DFT results

| formula | symmetry | system | theory | remark | result | experiment |
|---|---|---|---|---|---|---|
| monoclinic TaS2 | #12 | - | r2SCAN+rVV10 | - | ΔE_hull 20 meV per atom; E_coh 6.02 eV atom⁻¹; total DOS at the Fermi energy 0.38 per eV per atom; band value of the electronic specific heat coefficient 2.70 mJ/(mol K²); density ρ 6.96 g cm⁻³; energy of formation including the spin-orbit interaction -1.183 eV atom⁻¹ | TaS2 (1T, P-3m1): Sommerfeld coefficient = 1.401 mJ/(mol K²) (powder, quenched; linear fit, large low-T deviation, may include impurity contribution, low-temperature heat capacity); TaS2 (hexagonal, P63/mmc): density = 6.86 g/cm³; TaS2 (phase not stated): cohesive energy = 5.87 eV per atom, formation enthalpy = -354 kJ/mol (298.15 K) |
| tetragonal Sc3ZrAg2 | #123 | - | r2SCAN | - | ΔE_hull 22 meV per atom; E_coh 4.09 eV atom⁻¹; total DOS at the Fermi energy 0.87 per eV per atom; band value of the electronic specific heat coefficient 12.30 mJ/(mol K²); density ρ 5.77 g cm⁻³ | - |
| hexagonal YPt3 | #194 | - | r2SCAN | - | ΔE_hull 22 meV per atom; E_coh 6.33 eV atom⁻¹; total DOS at the Fermi energy 0.83 per eV per atom; band value of the electronic specific heat coefficient 7.84 mJ/(mol K²); density ρ 16.19 g cm⁻³; energy of formation including the spin-orbit interaction -0.990 eV atom⁻¹ | YPt3 (Pm-3m): formation enthalpy = -347.6 kJ/mol (direct synthesis calorimetry) |
| monoclinic Ga2AlCrSe6 | #15 | - | r2SCAN | - | vibrational contribution to the entropy at 50 K 44 J/(mol K); vibrational contribution to the entropy at 100 K 123 J/(mol K); vibrational contribution to the entropy at 200 K 253 J/(mol K); vibrational contribution to the entropy at 298 K 343 J/(mol K); vibrational contribution to the entropy at 600 K 512 J/(mol K); vibrational contribution to the entropy at 1000 K 638 J/(mol K) | - |
| tetragonal Pd7InSn2 | #139 | - | r2SCAN | - | ΔE_hull 72 meV per atom; E_coh 4.22 eV atom⁻¹; total DOS at the Fermi energy 0.35 per eV per atom; band value of the electronic specific heat coefficient 8.2 mJ/(mol K²); density ρ 10.19 g cm⁻³; energy of formation including the spin-orbit interaction -0.451 eV atom⁻¹ | - |
| tetragonal PdB2O4 | #122 | - | r2SCAN | - | vibrational contribution to the entropy at 50 K 2.1 J/(mol K); vibrational contribution to the entropy at 100 K 11.9 J/(mol K); vibrational contribution to the entropy at 200 K 40.6 J/(mol K); vibrational contribution to the entropy at 298 K 70.7 J/(mol K); vibrational contribution to the entropy at 600 K 153.3 J/(mol K); vibrational contribution to the entropy at 1000 K 231.0 J/(mol K) | - |
| Ti6SnSb2 | - | (10-10)-oriented slab, ~12 Å thick, indexed on the ordered crystal's axes, outermost Ti replaced by Ta | PBEsol+DMFT | - | electronic specific heat coefficient C_el/T 14.238 mJ/(mol K²) | - |
| In(NO3)3 | Cc | - | r2SCAN | - | vibrational contribution to the entropy at 50 K 34 J/(mol K); vibrational contribution to the entropy at 100 K 94 J/(mol K); vibrational contribution to the entropy at 200 K 190 J/(mol K); vibrational contribution to the entropy at 298 K 263 J/(mol K); vibrational contribution to the entropy at 600 K 424 J/(mol K); vibrational contribution to the entropy at 1000 K 568 J/(mol K) | - |
| Ti5Al3 | I4/mcm | - | PBEsol+DMFT | - | electronic specific heat coefficient C_el/T 51.208 mJ/(mol K²) | - |
| tetragonal Sr2RhAu3Ga4 | #115 | - | r2SCAN | - | ΔE_hull 32 meV per atom; E_coh 3.72 eV atom⁻¹; total DOS at the Fermi energy 0.52 per eV per atom; band value of the electronic specific heat coefficient 12.2 mJ/(mol K²); density ρ 9.24 g cm⁻³; energy of formation including the spin-orbit interaction -0.669 eV atom⁻¹ | - |
| L-LiTa3O8 | - | - | r2SCAN | - | vibrational contribution to the entropy at 50 K 16 J/(mol K); vibrational contribution to the entropy at 100 K 55 J/(mol K); vibrational contribution to the entropy at 200 K 145 J/(mol K); vibrational contribution to the entropy at 298 K 226 J/(mol K); vibrational contribution to the entropy at 600 K 402 J/(mol K); vibrational contribution to the entropy at 1000 K 547 J/(mol K) | - |
| CuNi3S8 | R-3 | - | r2SCAN | - | ΔE_hull 5 meV per atom; E_coh 3.82 eV atom⁻¹; total DOS at the Fermi energy 0.18 per eV per atom; band value of the electronic specific heat coefficient 5.0 mJ/(mol K²); density ρ 4.44 g cm⁻³ | - |
| rhombohedral CdI2 | #166 | - | r2SCAN+rVV10 | - | isochoric heat capacity C_V at T = 50 K 48.6 J/(mol K); isochoric heat capacity C_V at T = 100 K 66.3 J/(mol K); isochoric heat capacity C_V at T = 200 K 72.6 J/(mol K); isochoric heat capacity C_V at T = 298 K 73.8 J/(mol K); isochoric heat capacity C_V at T = 600 K 74.7 J/(mol K); isochoric heat capacity C_V at T = 1000 K 74.7 J/(mol K) | CdI2 (phase not stated): heat capacity = 79.95 J/(mol K) (298.15 K) |
| Ag5MnBr12 | C2/m | - | r2SCAN+rVV10 | - | ΔE_hull 40 meV per atom; E_coh 2.49 eV atom⁻¹; total DOS at the Fermi energy 0.62 per eV per atom; band value of the electronic specific heat coefficient 26.3 mJ/(mol K²); density ρ 5.39 g cm⁻³ | - |
| C15 CaNi2 | #227 | - | r2SCAN, harmonic | - | high-to-low edge ratio of the lowest-lying vibrational band gap at the r2SCAN level (1 if no gap opens) 1; zero-point energy (r2SCAN) 31.8 meV per atom; S_vib(298 K, r2SCAN) 95.1 J/(mol K) | - |
| orthorhombic MoRh2Pt | #65 | - | PBEsol+DMFT | - | electronic specific heat coefficient C_el/T 15.624 mJ/(mol K²) | - |
| β-CsSiH3 | - | - | PBEsol | doubtful | orientation-averaged linear thermal expansion coefficient α_L(300 K) 55.45 ×10⁻⁶ K⁻¹; Grüneisen γ(300 K) 1.450; C_p at 300 K 80.60 J/(mol K); entropy at 298.15 K 119.35 J/(mol K) | - |
| orthorhombic HfFeSi | #62 | - | r2SCAN | - | vibrational contribution to the entropy at 50 K 5.4 J/(mol K); vibrational contribution to the entropy at 100 K 22.2 J/(mol K); vibrational contribution to the entropy at 200 K 55.5 J/(mol K); vibrational contribution to the entropy at 298 K 80.4 J/(mol K); vibrational contribution to the entropy at 600 K 129.6 J/(mol K); vibrational contribution to the entropy at 1000 K 167.1 J/(mol K) | - |
| orthorhombic Ti3TaN2 | #63 | - | r2SCAN | - | ΔE_hull 64 meV per atom; E_coh 6.60 eV atom⁻¹; total DOS at the Fermi energy 0.40 per eV per atom; band value of the electronic specific heat coefficient 5.70 mJ/(mol K²); density ρ 7.76 g cm⁻³; energy of formation including the spin-orbit interaction -1.333 eV atom⁻¹ | - |
| cubic Li2RhGa | #216 | - | a learned potential, quasi-harmonic to first order, at constant pressure, without any electrons' part, on a structure that the potential relaxed and DFT didn't | - | heat capacity at constant pressure at 300 K by a learned potential 88.0 J/(mol K) | - |
| tetragonal Sr3V2Se7 | #139 | - | PBEsol+DMFT | - | electronic specific heat coefficient C_el/T 65.69 mJ/(mol K²) | - |
| orthorhombic Mg2Co2Al | #71 | - | r2SCAN | - | ΔE_hull 235 meV per atom; E_coh 3.27 eV atom⁻¹; total DOS at the Fermi energy 0.41 per eV per atom; band value of the electronic specific heat coefficient 4.85 mJ/(mol K²); density ρ 4.16 g cm⁻³ | - |
| cubic Mn3AlC | #221 | - | r2SCAN | - | isochoric heat capacity C_V at T = 50 K 17.0 J/(mol K); isochoric heat capacity C_V at T = 100 K 53.0 J/(mol K); isochoric heat capacity C_V at T = 200 K 88.5 J/(mol K); isochoric heat capacity C_V at T = 298 K 103.5 J/(mol K); isochoric heat capacity C_V at T = 600 K 118.0 J/(mol K); isochoric heat capacity C_V at T = 1000 K 122.0 J/(mol K) | heat capacity = 124.4 J/(mol K) (305.15 K) |
| rhombohedral Ag3AmSe3 | #148 | - | r2SCAN | - | ΔE_hull 6 meV per atom; E_coh 3.38 eV atom⁻¹; total DOS at the Fermi energy 0.45 per eV per atom; band value of the electronic specific heat coefficient 7.35 mJ/(mol K²); density ρ 7.84 g cm⁻³; energy of formation including the spin-orbit interaction -0.750 eV atom⁻¹ | - |
| Ni3(AsO4)2 | P-1 | - | r2SCAN+U | - | isochoric heat capacity C_V at T = 50 K 30 J/(mol K); isochoric heat capacity C_V at T = 100 K 96 J/(mol K); isochoric heat capacity C_V at T = 200 K 187 J/(mol K); isochoric heat capacity C_V at T = 298 K 237 J/(mol K); isochoric heat capacity C_V at T = 600 K 295 J/(mol K); isochoric heat capacity C_V at T = 1000 K 313 J/(mol K) | Ni3(AsO4)2 (phase not stated): heat capacity = 265.4 J/(mol K) (298.15 K) |
| Y2Mg3Au2 | C2/m | - | r2SCAN | - | ΔE_hull 22 meV per atom; E_coh 3.50 eV atom⁻¹; total DOS at the Fermi energy 0.49 per eV per atom; band value of the electronic specific heat coefficient 8.05 mJ/(mol K²); density ρ 6.74 g cm⁻³; energy of formation including the spin-orbit interaction -0.635 eV atom⁻¹ | - |
| Cu2CdGeSe2S2 | C2 | - | r2SCAN | - | isochoric heat capacity C_V at T = 50 K 67.2 J/(mol K); isochoric heat capacity C_V at T = 100 K 124.8 J/(mol K); isochoric heat capacity C_V at T = 200 K 172.0 J/(mol K); isochoric heat capacity C_V at T = 298 K 185.6 J/(mol K); isochoric heat capacity C_V at T = 600 K 196.0 J/(mol K); isochoric heat capacity C_V at T = 1000 K 198.4 J/(mol K) | - |
| tetragonal MoNi14Cu | #123 | - | r2SCAN | - | ΔE_hull 47 meV per atom; E_coh 4.63 eV atom⁻¹; total DOS at the Fermi energy 1.10 per eV per atom; band value of the electronic specific heat coefficient 41.4 mJ/(mol K²); density ρ 9.39 g cm⁻³ | - |
| rhombohedral Sc5Hf3N8 | #166 | - | r2SCAN | - | isochoric heat capacity C_V at T = 50 K 29 J/(mol K); isochoric heat capacity C_V at T = 100 K 101 J/(mol K); isochoric heat capacity C_V at T = 200 K 232 J/(mol K); isochoric heat capacity C_V at T = 298 K 304 J/(mol K); isochoric heat capacity C_V at T = 600 K 371 J/(mol K); isochoric heat capacity C_V at T = 1000 K 389 J/(mol K) | - |
| cubic PdAg | #227 | - | r2SCAN | - | ΔE_hull 0.0 meV per atom; E_coh 3.56 eV atom⁻¹; total DOS at the Fermi energy 0.53 per eV per atom; band value of the electronic specific heat coefficient 2.50 mJ/(mol K²); density ρ 11.17 g cm⁻³ | - |
| V3Rh3Pt2 | Pmmm | - | r2SCAN | - | ΔE_hull 37 meV per atom; E_coh 5.73 eV atom⁻¹; total DOS at the Fermi energy 0.79 per eV per atom; band value of the electronic specific heat coefficient 14.88 mJ/(mol K²); density ρ 12.71 g cm⁻³; energy of formation including the spin-orbit interaction -0.513 eV atom⁻¹ | - |
| orthorhombic BaYPdTe3 | #63 | - | r2SCAN+rVV10 | - | ΔE_hull 57 meV per atom; E_coh 4.55 eV atom⁻¹; total DOS at the Fermi energy 0.53 per eV per atom; band value of the electronic specific heat coefficient 7.50 mJ/(mol K²); density ρ 6.46 g cm⁻³; energy of formation including the spin-orbit interaction -1.456 eV atom⁻¹ | - |